When Ca2Ni2Sn (C2/c) is calculated with r²SCAN, the energy above the hull (EAH) is 93 meV atom⁻¹, the atomization energy per atom is 3.71 eV per atom, the Fermi-level density of states is 0.73 per eV per atom, the bare Sommerfeld coefficient is 8.60 mJ/(mol K²), the density ρ is 5.08 g/cm³ and the heat of formation with spin-orbit effects included is -0.367 eV per atom.
When La2ZnFeO6 (R-3) is calculated with r2SCAN+U, the energy above the hull (EAH) is 24 meV atom⁻¹, the Fermi-level density of states is 0.13 per eV per atom, the bare Sommerfeld coefficient is 3.0 mJ/(mol K²) and the density ρ is 6.86 g/cm³.
When YPtIn (P-62m) is calculated with PBEsol+SOC, the superconducting pairing gap is 0.15 meV, the spread in the pairing gap Δ is 33 %, the London length λ_L is 72 nm, the ξ is 300 nm, the γ (with electron-phonon mass enhancement) is 8.7 mJ/(K² mol of formula units) and the DOS at E_F summed over both spin channels is 0.81 per eV per atom. As measured, it has a Sommerfeld coefficient of 6.69 mJ/(mol K²) (roughly, on a single crystal).
We ran r²SCAN on Hf3Ge (I-4) and found that its energy above the hull (EAH) is 23 meV atom⁻¹, its atomization energy per atom is 6.26 eV per atom, its Fermi-level density of states is 0.78 per eV per atom, its bare Sommerfeld coefficient is 7.40 mJ/(mol K²), its density ρ is 12.42 g/cm³ and its heat of formation with spin-orbit effects included is -0.517 eV per atom.
When Ba3YInS6 (R-3c) is calculated with r2SCAN+rVV10, the constant-volume heat capacity at 50 K is 88 J/(mol K), the constant-volume heat capacity at 100 K is 177 J/(mol K), the constant-volume heat capacity at 200 K is 241 J/(mol K), the constant-volume heat capacity at 298 K is 258 J/(mol K), the constant-volume heat capacity at 600 K is 271 J/(mol K) and the constant-volume heat capacity at 1000 K is 273 J/(mol K).
We ran PBEsol+DMFT on Ni4In3 (I4/mmm) and found that its Sommerfeld parameter γ is 14.847 mJ/(mol K²).
When Fe4Pd15Pt (P4/mmm) is calculated with r²SCAN, the energy above the hull (EAH) is 21 meV atom⁻¹, the atomization energy per atom is 4.43 eV per atom, the Fermi-level density of states is 0.67 per eV per atom, the bare Sommerfeld coefficient is 31.4 mJ/(mol K²), the density ρ is 11.53 g/cm³ and the heat of formation with spin-orbit effects included is -0.134 eV per atom.
When Sr2Pd3AuSn4 (P-4m2) is calculated with r²SCAN, the energy above the hull (EAH) is 13 meV atom⁻¹, the atomization energy per atom is 3.94 eV per atom, the Fermi-level density of states is 0.43 per eV per atom, the bare Sommerfeld coefficient is 10.0 mJ/(mol K²), the density ρ is 8.19 g/cm³ and the heat of formation with spin-orbit effects included is -0.705 eV per atom.
We ran GGA-PBEsol on orthorhombic BaH2 and found that its lowest zone-center optical phonon frequency (negative if imaginary) is 62.39 cm⁻¹, its direction-averaged CLTE at 300 K is 12.61 ppm/°C, its Grüneisen coefficient at a temperature of 300 K is 0.806, its isobaric heat capacity at 300 K is 46.14 J/(mol K) and its entropy at 298.15 K is 57.60 J/(mol K). In the lab, it shows a heat capacity of 46 J/(mol K) (298 K) and a standard entropy of 63 J/(mol K) (orthorhombic).
When Y8PtSe4S3 (R-3m) is calculated with r²SCAN, the energy above the hull (EAH) is 7 meV atom⁻¹, the atomization energy per atom is 5.65 eV per atom, the Fermi-level density of states is 0.35 per eV per atom, the bare Sommerfeld coefficient is 13.1 mJ/(mol K²), the density ρ is 5.89 g/cm³ and the heat of formation with spin-orbit effects included is -2.049 eV per atom.
We ran PBEsol+DMFT at 600 K with a fixed double counting on TiTa4 (C2/m) and found that its magnetic-ion PDOS normalized to the total DOS at the poorer DMFT gap edge (0 when the gap is absent or determined by a wide band) is 0.00 % and its electronic heat capacity coefficient by DMFT is 21.60 mJ/(mol K²).
We ran PBEsol+DMFT at 600 K with a fixed double counting on ZrTi3Mn6Si2 (P3m1) (double counting: fixed, bands: pbesol, kelvin: 600) and found that its magnetic-ion PDOS normalized to the total DOS at the poorer DMFT gap edge (0 when the gap is absent or determined by a wide band) is 0.00 % and its electronic heat capacity coefficient by DMFT is 62 mJ/(mol K²).
When FeAuAs4 (P2/m) is calculated with PBEsol+DMFT, the Sommerfeld parameter γ is 7.788 mJ/(mol K²).
We ran PBEsol+DMFT on TiAuAl2 (P4/mmm) and found that its Sommerfeld parameter γ is 5.312 mJ/(mol K²).
We ran r2SCAN+rVV10 on LaIrBr (P-3m1) and found that its energy above the hull (EAH) is 12 meV atom⁻¹, its atomization energy per atom is 5.89 eV per atom, its Fermi-level density of states is 0.23 per eV per atom, its bare Sommerfeld coefficient is 1.62 mJ/(mol K²), its density ρ is 7.89 g/cm³ and its heat of formation with spin-orbit effects included is -1.449 eV per atom.
When Ta4Nb3 (R-3m) is calculated with r²SCAN, the energy above the hull (EAH) is 11 meV atom⁻¹, the atomization energy per atom is 7.30 eV per atom, the Fermi-level density of states is 1.24 per eV per atom, the bare Sommerfeld coefficient is 20.51 mJ/(mol K²), the density ρ is 13.17 g/cm³ and the heat of formation with spin-orbit effects included is 0.002 eV per atom.